Simulation summary

tetragonal YSi2(001)/monoclinic Al2O3(100) interface by r2SCAN+rVV10 (remark: this method failed a lab check: work of separation) → work of separation 0.356 J m-2
HfSn3O8 in Pmmm by GW (G0W0 from r2SCAN) → calculated Eg (direct) 3.600 eV
C18H15CrNO3 in P-1, Cl on O's site, site 2i at 0.41 0.1 0.03 by r2SCAN+rVV10 with HSE06 band edges → free-to-bound emission linewidth at 300 K (electron capture in charge state +1) 0.61 eV
L10 FePt in P4/mmm by r2SCAN → density of states within about 0.4 eV of the Fermi energy 0.615 states/eV per atom, spin polarization ratio near the Fermi energy -55.83 %, maximum spin magnetic moment on a single atom 3.294 μ_B; vs experiment: ordered moment = 2.8 μB (for Fe, by neutron diffraction, on a bulk sample)
MgS4Zn3 in I-42m, Al_Zn defect, crystallographic site 2b, atomic coordinates (0, 0, 0.5) by r2SCAN with HSE06 band edges → (+/0) donor level above the valence band 3.57 eV, (+/0) donor level below the conduction band 0.05 eV
Al4Ga2O9 in P-3c1, temp. 300 K by r2SCAN → median heat-carrier MFP 82 nm, median vg of heat-carrying phonons 5.1 km s⁻¹, median relaxation time of heat-carrying phonons 16 ps
rock-salt thulium antimonide, valence-band holes by HSE06 → Seebeck coefficient at 300 K and a carrier concentration of 1e+18 cm⁻³ -5 μV/K, Seebeck coefficient at 300 K and a carrier concentration of 1e+19 cm⁻³ -5 μV/K, Seebeck coefficient at 300 K and a carrier concentration of 1e+20 cm⁻³ -4 μV/K, Seebeck coefficient at 300 K and a carrier concentration of 1e+21 cm⁻³ 4 μV/K
cubic ZrO2(111)/CoSi2(111) interface by r2SCAN+rVV10 (remark: it rests on a soft mode; an idealized interface; this method failed its lab check) → inverse interface capacitance 1/Ci (ions relaxed) -0.5 m²/F, added EOT (electronic + ionic response) -0.2 Å